Simulation summary

Q: What does r2SCAN give for defect chalcopyrite HgGa2S4 (I-4)?
A: The cell volume per atom is 22.9 Å^3/atom.
When HgGa2S4 (I-4) is measured, the volume is 22.21 Å³/atom (diffraction).

Task: estimate the r2SCAN result for BrMgNZn (Pnma).
Answer: cell volume per atom 18.9 Å^3/atom

Task: estimate the r2SCAN result for AcGaHZn (P3m1).
Answer: cell volume per atom 19.4 Å^3/atom

Q: What does PBEsol give for AlInS<sub>3</sub> (R-3)?
A: The cell volume per atom is 19.4 Å^3/atom.

Task: estimate the r2SCAN result for MgIr2Al (Pmma).
Answer: cell volume per atom 14.0 Å^3/atom

Task: estimate the r2SCAN result for BaO<sub>2</sub>Pt (Cmcm).
Answer: cell volume per atom 19.4 Å^3/atom

Q: What does r2SCAN give for GeSbTi<sub>6</sub> (Pm-3)?
A: The cell volume per atom is 17.1 Å^3/atom.

Q: What does r2SCAN give for Na<sub>6</sub>O<sub>5</sub>Pb (I4mm)?
A: The cell volume per atom is 13.7 Å^3/atom.
As measured, it has a volume of 13.72 Å³/atom (diffraction).

Q: What does r²SCAN+rVV10 give for ordered CuTe<sub>0.25</sub>S<sub>0.75</sub> (P-43m)?
A: The cell volume per atom is 18.6 Å^3/atom.

Q: What does r²SCAN+D4 give for ClH<sub>2</sub>N (P2<sub>1</sub>)?
A: The cell volume per atom is 14.5 Å^3/atom.

Q: What does r2SCAN give for Ba<sub>4</sub>Cd<sub>3</sub>O<sub>4</sub>S<sub>3</sub> (R3m)?
A: The cell volume per atom is 24.2 Å^3/atom.

Q: What does r²SCAN+rVV10 give for KNiO (C2/m)?
A: The cell volume per atom is 20.6 Å^3/atom.

Q: What does PET-OMAD-S (machine-learned potential) give for zinc blende beryllium selenide?
A: The cell volume per atom is 16.9 Å^3/atom.

Task: estimate the r²SCAN+rVV10 result for LuTeBr (Pmmn).
Answer: cell volume per atom 32.9 Å^3/atom

Q: What does r2SCAN give for BeGeOs (P4/nmm)?
A: The cell volume per atom is 12.7 Å^3/atom.

Task: estimate the RPBE result for ZrLi (Pm-3m).
Answer: cell volume per atom 19.6 Å^3/atom

Q: What does PBE give for Al2PSb (P-4m2) (at 1 GPa)?
A: The cell volume per atom is 24.8 Å^3/atom.

Q: What does r²SCAN+rVV10 give for HfRaS<sub>3</sub> (Pnma)?
A: The cell volume per atom is 25.1 Å^3/atom.

Q: What does WC give for ordered In<sub>0.5</sub>Al<sub>0.5</sub>P (P3m1)?
A: The cell volume per atom is 22.8 Å^3/atom.

Task: estimate the r2SCAN result for SeTeTi (P3m1).
Answer: cell volume per atom 26.0 Å^3/atom

Task: estimate the PBEsol result for zinc blende ZnO ((001)-plane biaxial strain: +2.25%).
Answer: cell volume per atom 11.9 Å^3/atom
Measurements on unstrained ZnO (P63mc) find a volume of 11.90 Å³/atom (298 K, diffraction).

Q: What does r²SCAN+rVV10 give for RbK2Br3 (I4/mmm)?
A: The cell volume per atom is 36.8 Å^3/atom.

Q: What does PBEsol give for ordered Sn<sub>0.25</sub>Si<sub>0.75</sub> (P-4m2) (-0.8% uniaxial strain parallel to [100])?
A: The cell volume per atom is 23.1 Å^3/atom.

Q: What does r2SCAN give for Ti2TcB4 (Imm2)?
A: The cell volume per atom is 9.3 Å^3/atom.

Q: What does PET-OMAD-S (machine-learned potential) give for ScB3N4 (P-43m)?
A: The cell volume per atom is 7.7 Å^3/atom.

Task: estimate the optB88-vdW result for AgAl (I4<sub>1</sub>/amd).
Answer: cell volume per atom 17.0 Å^3/atom
When AgAl (R-3m) is measured, the volume is 17.18 Å³/atom (diffraction).

Q: What does r²SCAN+rVV10 give for BiCa<sub>2</sub>H (P4/nmm)?
A: The cell volume per atom is 23.4 Å^3/atom.

Q: What does PET-MAD-S 1.6 (machine-learned potential) give for NaCl-type indium(III) arsenide (+0.8% uniaxial strain parallel to [110])?
A: The cell volume per atom is 23.0 Å^3/atom.
Experiment gives unstrained InAs (F-43m) a volume of 27.79 Å³/atom (diffraction).

Task: estimate the r2SCAN result for KO<sub>5</sub>RbTaY (P4/nmm).
Answer: cell volume per atom 16.3 Å^3/atom

Q: What does PBEsol give for sodium titanium disulfide (R-3m)?
A: The cell volume per atom is 17.5 Å^3/atom.
In experiments on it, the volume is 17.87 Å³/atom (diffraction).

Task: estimate the r²SCAN+rVV10 result for CsI<sub>4</sub>Tl<sub>3</sub> (Cmmm).
Answer: cell volume per atom 45.5 Å^3/atom

Q: What does r2SCAN give for Mn2Rh (Pnma)?
A: The cell volume per atom is 14.0 Å^3/atom.